r²SCAN+rVV10 gives GeMoTe6 (space group #12) an atomic volume of 28.8 Å^3/atom.
SCAN+rVV10 gives Zr6Ti4AgAu (space group #139) an atomic volume of 19.9 Å^3/atom.
GGA-PBEsol predicts that Nb5AlC2 (space group #187) has an atomic volume of 14.6 Å^3/atom.
r²SCAN+rVV10 gives Y4BBr6 (space group #15) an atomic volume of 27.8 Å^3/atom. Experiment gives Y4BBr6 (C2/c) a volume of 27.70 Å³/atom (diffraction).
mBEEF gives NbRuIrCo (space group #47) an atomic volume of 13.4 Å^3/atom.
r²SCAN gives CuAlSn (space group F-43m) an atomic volume of 18.5 Å^3/atom.
HSE predicts that BaSr2Mg3O6 (space group #5) has an atomic volume of 15.8 Å^3/atom.
DFT-LDA predicts that AgAl3 (space group #11) has an atomic volume of 15.9 Å^3/atom.